Simulation summary

Calculations on silver metaniobate (space group R3c) with HSE06 yield a computed smallest direct band-gap energy E_g,dir of 3.57 eV. In experiments on AgNbO3 (Pbcm), the band gap is 2.8 eV (polycrystal, UV-vis absorption).